Pt4Ni3Fe [I4/mmm] | DFT (r2SCAN) | hull distance: 0.0 meV/atom | cohesive energy: 5.39 eV/atom | Fermi-level density of states: 0.87 per eV per atom | band-structure Sommerfeld coefficient γ_band: 16.40 mJ/(mol K²) | ρ_calc: 15.79 g/cm3 | formation energy with SOC: -0.208 eV/atom
Cr2Ta5 [R-3m] | PBEsol+DMFT | Sommerfeld coefficient γ: 19.894 mJ/(mol K²)
FeMgGe4 [I4/mcm] | DFT (r2SCAN) | hull distance: 192 meV/atom | cohesive energy: 3.56 eV/atom | Fermi-level density of states: 0.19 per eV per atom | band-structure Sommerfeld coefficient γ_band: 2.64 mJ/(mol K²) | ρ_calc: 6.24 g/cm3
ordered CaMgGe0.5Si0.5 [P-6m2] | DFT (r2SCAN) | hull distance: 96 meV/atom | cohesive energy: 3.18 eV/atom | Fermi-level density of states: 0.10 per eV per atom | band-structure Sommerfeld coefficient γ_band: 0.72 mJ/(mol K²) | ρ_calc: 2.75 g/cm3
tellurium (Te) [P3121] | DFT (r2SCAN) | lowest Γ-point phonon frequency excluding acoustic modes (imaginary reported as negative): 82.21 cm^-1 | mean linear thermal expansivity at 300 K: 29.07 ppm/°C | CTE perpendicular to c at 300 K: 47.53 ppm/°C | Grüneisen coefficient at a temperature of 300 K: 0.985 | Cp at 300 K: 25.14 J/(mol K) | entropy (298.15 K): 50.63 J/(mol K) [expt.: linear thermal expansion coefficient 17 10⁻⁶/K (273 to 373 K), linear thermal expansion coefficient 27.2 10⁻⁶/K (trigonal, single crystal, in the basal plane, 293 to 373 K), Grüneisen parameter 1.44 (from thermal expansion, bulk modulus and heat capacity), heat capacity 25.72 J/(mol K), standard entropy 49.7 J/(mol K) (298.15 K, evaluated compilation)]
GaCoMnW [I4/mmm] | PBEsol+DMFT | Sommerfeld coefficient γ: 11.880 mJ/(mol K²)
SrPt5 [P6/mmm] | DFT (r2SCAN) | S_vib(50 K): 39.0 J/(mol K) | S_vib(100 K): 104.4 J/(mol K) | S_vib(200 K): 195.0 J/(mol K) | S_vib(298 K): 252.0 J/(mol K) | S_vib(600 K): 355.2 J/(mol K) | S_vib(1000 K): 431.4 J/(mol K)
Sr2SnO(PO4)2 [C2/c] | DFT (r2SCAN) | isochoric molar heat capacity at 50 K: 45 J/(mol K) | isochoric molar heat capacity at 100 K: 112 J/(mol K) | isochoric molar heat capacity at 200 K: 193 J/(mol K) | isochoric molar heat capacity at 298 K: 241 J/(mol K) | isochoric molar heat capacity at 600 K: 308 J/(mol K) | isochoric molar heat capacity at 1000 K: 332 J/(mol K)
In2O3-SnO2-ZnO glass (33.3 mol% ZnO and 23.5 mol% In2O3, balance SnO2) | r²SCAN+rVV10 (remark: a learned potential made the glass) | vibrational entropy (300 K): 2.61 k_B per atom | zero-point vibrational energy: 62.7 meV/atom
ZnCoY6 [I4/mmm] | DFT (r2SCAN) | hull distance: 54 meV/atom | cohesive energy: 3.94 eV/atom | Fermi-level density of states: 0.86 per eV per atom | band-structure Sommerfeld coefficient γ_band: 16.32 mJ/(mol K²) | ρ_calc: 4.94 g/cm3
Cm2Rh3Cu [R-3m] | DFT (r2SCAN) | hull distance: 5 meV/atom | cohesive energy: 5.24 eV/atom | Fermi-level density of states: 0.80 per eV per atom | band-structure Sommerfeld coefficient γ_band: 2.26 ×10⁻⁴ k_B/K per atom | ρ_calc: 13.67 g/cm3 | total magnetization: 0.00 μB per formula unit
hexagonal InFeO3 | r²SCAN+U | isochoric molar heat capacity at 50 K: 12.5 J/(mol K) | isochoric molar heat capacity at 100 K: 36.5 J/(mol K) | isochoric molar heat capacity at 200 K: 76.5 J/(mol K) | isochoric molar heat capacity at 298 K: 97.0 J/(mol K) | isochoric molar heat capacity at 600 K: 116.5 J/(mol K) | isochoric molar heat capacity at 1000 K: 121.5 J/(mol K)
ZnCo2Hf [P4/mmm] | DFT (r2SCAN) | hull distance: 73 meV/atom | cohesive energy: 4.49 eV/atom | Fermi-level density of states: 0.09 per eV per atom | band-structure Sommerfeld coefficient γ_band: 0.84 mJ/(mol K²) | ρ_calc: 11.18 g/cm3 | formation energy with SOC: -0.180 eV/atom
Au2Ag4Pd3 [C2/m] | DFT (r2SCAN) | hull distance: 8 meV/atom | cohesive energy: 3.51 eV/atom | Fermi-level density of states: 0.24 per eV per atom | band-structure Sommerfeld coefficient γ_band: 5.13 mJ/(mol K²) | ρ_calc: 12.83 g/cm3 | formation energy with SOC: -0.104 eV/atom
Ga2O3-In2O3-SnO2 glass (31.9 mol% SnO2 and 29.4 mol% In2O3, balance Ga2O3) | r²SCAN+rVV10 (remark: a learned potential made the glass) | vibrational entropy (300 K): 2.45 k_B per atom | zero-point vibrational energy: 67.0 meV/atom
Magnéli phase V5O9 | r²SCAN, quasi-harmonic to first order, at constant pressure, with the electrons' part, if any | r2SCAN isobaric heat capacity at 300 K: 276 J/(mol K)
PdRuNb [Cmcm] | DFT (r2SCAN) | hull distance: 63 meV/atom | cohesive energy: 5.91 eV/atom | Fermi-level density of states: 0.71 per eV per atom | band-structure Sommerfeld coefficient γ_band: 5.01 mJ/(mol K²) | ρ_calc: 10.81 g/cm3
AlMn5Nb4 [P4/mmm] | PBEsol+DMFT | Sommerfeld coefficient γ: 35.03 mJ/(mol K²)
GaCoMg [Pmmm] | DFT (r2SCAN) | hull distance: 92 meV/atom | cohesive energy: 3.20 eV/atom | Fermi-level density of states: 0.019 per eV per atom | band-structure Sommerfeld coefficient γ_band: 0.12 mJ/(mol K²) | ρ_calc: 5.15 g/cm3
LiNbO3-type PbZnO3 [R3c] | DFT (r2SCAN) | S_vib(50 K): 9.5 J/(mol K) | S_vib(100 K): 32.5 J/(mol K) | S_vib(200 K): 78.5 J/(mol K) | S_vib(298 K): 116.5 J/(mol K) | S_vib(600 K): 194.5 J/(mol K) | S_vib(1000 K): 256.0 J/(mol K)
Nb3HfV2GeSi2 [Amm2] | PBEsol+DMFT | Sommerfeld coefficient γ: 42.048 mJ/(mol K²)
half-Heusler ScNiSb [F-43m] | DFT (r2SCAN) | mean linear thermal expansivity at 300 K: 9.864 ppm/°C | Grüneisen coefficient at a temperature of 300 K: 1.615 | Cp at 300 K: 70.80 J/(mol K) | entropy (298.15 K): 90.33 J/(mol K)
Rh4La2CaAs3 [P-4m2] | DFT (r2SCAN) | hull distance: 71 meV/atom | cohesive energy: 5.05 eV/atom | Fermi-level density of states: 0.28 per eV per atom | band-structure Sommerfeld coefficient γ_band: 6.6 mJ/(mol K²) | ρ_calc: 8.08 g/cm3
Ni2CuSi4 [R-3m] | DFT (r2SCAN) | hull distance: 31 meV/atom | cohesive energy: 4.83 eV/atom | Fermi-level density of states: 0.23 per eV per atom | band-structure Sommerfeld coefficient γ_band: 3.85 mJ/(mol K²) | ρ_calc: 5.28 g/cm3
Rh3AsP [I212121], +0.8% biaxial strain in the (100) plane | PBEsol+DMFT | Sommerfeld coefficient γ: 6.175 mJ/(mol K²)
BaPd2Zn2 [I4/mmm] | r²SCAN+rVV10, harmonic, at constant volume | harmonic heat capacity CV at 298 K (r2SCAN): 121.0 J/(mol K)
In3RhMgSc [Pmma] | DFT (r2SCAN) | hull distance: 29 meV/atom | cohesive energy: 3.55 eV/atom | Fermi-level density of states: 0.28 per eV per atom | band-structure Sommerfeld coefficient γ_band: 3.90 mJ/(mol K²) | ρ_calc: 6.93 g/cm3
Ru5V [Cmmm] | PBEsol+DMFT | Sommerfeld coefficient γ: 19.188 mJ/(mol K²)
AlRh2Ta [I4/mmm] | PBEsol+DMFT | Sommerfeld coefficient γ: 3.828 mJ/(mol K²)
spinel ZnIn2O4 [Fd-3m] | r²SCAN, harmonic | ratio of the frequencies just above and just below the lowest phonon gap in r2SCAN (1 for a gapless spectrum): 1.1 | zero-point energy EZP from r2SCAN phonons: 59.6 meV/atom | vibrational contribution to the entropy at 298 K using the r²SCAN functional: 146.3 J/(mol K)
GaNiS2 [I212121] | DFT (r2SCAN) | hull distance: 48 meV/atom | cohesive energy: 3.97 eV/atom | Fermi-level density of states: 0.06 per eV per atom | band-structure Sommerfeld coefficient γ_band: 0.60 mJ/(mol K²) | ρ_calc: 4.45 g/cm3
In5Te [Cmmm] | DFT (r2SCAN) | hull distance: 136 meV/atom | cohesive energy: 2.40 eV/atom | Fermi-level density of states: 0.36 per eV per atom | band-structure Sommerfeld coefficient γ_band: 5.16 mJ/(mol K²) | ρ_calc: 6.85 g/cm3 | formation energy with SOC: -0.021 eV/atom